Computed values

- Cr5S8 (No. 12), point defect N(i)^0, 26-atom cell: r2SCAN meta-GGA (remark: not the ground state; doubtful: the cells may be in different spin or electronic states, so their differences needn't come from the stated change) mean density of states in a window of roughly ±0.4 eV centred on E_F 0.253 states/eV per atom, spin polarisation near the Fermi level 84.43 %
- BeAg2PbTe4 (I-42m): r2SCAN meta-GGA enthalpy of formation -0.18 eV/atom
- CaAl2Sb2O7 (No. 155), electrons as charge carriers: HSE06+SOC thermopower at 600 K for a doping level of 1e+18 cm⁻³ -667 μV/K, thermopower at 600 K for a doping level of 1e+19 cm⁻³ -469 μV/K, thermopower at 600 K for a doping level of 1e+20 cm⁻³ -271 μV/K, thermopower at 600 K for a doping level of 1e+21 cm⁻³ -84 μV/K
- LaP2 (Cc): r2SCAN meta-GGA (remark: signs depend on the cell's orientation) piezoelectric polarisation per unit strain, e11 0.08 C/m2, piezoelectric polarisation per unit strain, e12 -0.11 C/m2, piezoelectric polarisation per unit strain, e13 -0.07 C/m2, piezoelectric polarisation per unit strain, e15 -0.07 C/m2, piezoelectric polarisation per unit strain, e24 0.21 C/m2, piezoelectric polarisation per unit strain, e26 0.02 C/m2
- Sm2O3 (C2/m): BLYP enthalpy of formation -3.53 eV/atom; vs experiment: formation enthalpy = -1823 kJ/mol (powder, 298.15 K, assessed combustion and solution calorimetry)
- CoFe2Si (No. 225): DFT (PBEsol) bulk modulus K 248 GPa
- Sr2Cu3AgP4 (No. 115): r2SCAN meta-GGA bulk modulus K 90 GPa
- BiCuNiS3 (No. 19), at 300 K: r2SCAN meta-GGA κ_L ∥ a (within one 100 nm grain) 1.2 W/m·K, single-grain lattice thermal conductivity κ_l (b axis, 100 nm grain) 1.8 W/m·K, lattice thermal conductivity along the c axis within a single 100 nm grain 0.96 W/m·K
- PbCd2SnS4 (No. 47): r2SCAN meta-GGA atomic volume 22.9 Å³/atom
- Mg3RhAg2 (P4/mmm), Au substituting for Mg (13-fold site), 1 in 12: r2SCAN meta-GGA mean density of states in a window of roughly ±0.4 eV centred on E_F 0.305 states/eV per atom
- AgCuIn2Te4(101) slab (No. 82), Te termination above In, Te and In, from the bulk band edges: r²SCAN+rVV10 surface electron affinity 4.56 eV
- cubic ScAs(100)/tetragonal Sr2TiO4(001) stack: r²SCAN+rVV10 shortest interatomic distance across the interface 2.17 angstrom, interface dipole (ID) 2.84 eV